{"compound": "Sr2CrZrO6", "space_group": "I4/m, no. 87", "method": "r2SCAN+U", "second-order elastic constant C11 [GPa]": 294, "second-order elastic constant C12 [GPa]": 107, "second-order elastic constant C13 [GPa]": 108, "second-order elastic constant C33 [GPa]": 329, "second-order elastic constant C44 [GPa]": 87.0, "second-order elastic constant C66 [GPa]": 125}
{"compound": "RuPtP", "space_group": "F-43m, no. 216", "system": "under biaxial strain of +1% in the (110) plane, other dimensions fixed", "method": "rev-vdW-DF2", "DOS near E_F (about ±0.2 eV) [states/eV per atom]": 0.361, "mean magnitude of the group velocity on the Fermi surface [10⁵ m/s]": 8.091}
{"compound": "Zr6FeGa2 (0001) surface", "space_group": "P-62m, no. 189", "system": "Zr3Fe termination above Zr3Ga2 and, on the other side, Zr3Ga2 termination above Zr3Fe", "method": "DFT (r2SCAN)", "averaged surface energy E_surf [J/m²]": 1.73, "isotropic part of the mean tensile surface stress [N/m]": 1.8}
{"compound": "C5H10N2O7P2", "space_group": "P-1", "method": "r2SCAN+rVV10", "mean Bader atomic volume of carbon [Å3]": 8.9, "mean Bader atomic volume of hydrogen [Å3]": 3.5, "mean Bader atomic volume of phosphorus [Å3]": 3.5, "mean Bader atomic volume of oxygen [Å3]": 17.1, "mean Bader atomic volume of nitrogen [Å3]": 11.8}
{"compound": "wurtzite SiGe", "space_group": "P63mc, no. 186", "lab value": "Si0.5Ge0.5 (diamond-type random alloy, Fd-3m): highest zone-centre phonon = 490 cm⁻¹ (film, 300 K, Raman scattering)", "method": "DFT (r2SCAN)", "remark": "without LO-TO splitting", "highest optical phonon frequency at Γ [1/cm]": 413}
{"compound": "LuCuO2", "space_group": "P63/mmc", "method": "DFT (r2SCAN)", "modulus of rigidity [GPa]": 39.5, "E-modulus [GPa]": 108, "Poisson's ratio (μ)": 0.37, "theoretical density [g/cm³]": 7.76, "K [GPa]": 131, "universal anisotropy index (5G_V/G_R + K_V/K_R − 6)": 3.7}
{"compound": "LaFeGa4", "space_group": "Pmma, no. 51", "method": "DFT (r2SCAN)", "DOS(E_F) [per eV per atom]": 0.39}
{"compound": "Ru2Si", "space_group": "Pnma, no. 62", "method": "DFT (r2SCAN)", "DOS near E_F (about ±0.4 eV) [states/eV per atom]": 0.746}
{"compound": "LaGe3", "space_group": "R-3m, no. 166", "method": "DFT (r2SCAN)", "remark": "has imaginary modes; without LO-TO splitting", "highest optical phonon frequency at Γ [1/cm]": 218}
{"compound": "Li2In5As3Te4", "space_group": "I-4m2", "system": "(001) surface, against: TiO2", "method": "r2SCAN+rVV10", "surface semi-local DFT ionization potential (IP) [eV]": 4.34, "surface semi-local DFT electron affinity (EA) [eV]": 3.46}
{"compound": "IrPt5", "space_group": "C2/m, no. 12", "method": "DFT (r2SCAN)", "imaginary part of the interband dielectric function at 0.5 eV": 228, "imaginary part of the interband dielectric function at 0.75 eV": 90, "imaginary part of the interband dielectric function at 1 eV": 54, "imaginary part of the interband dielectric function at 1.25 eV": 40, "imaginary part of the interband dielectric function at 1.5 eV": 33, "imaginary part of the interband dielectric function at 2 eV": 23}
{"compound": "V3Mo3Sb2", "space_group": "R32, no. 155", "method": "MGGAC", "DOS near E_F (about ±0.2 eV) [states/eV per atom]": 0.624}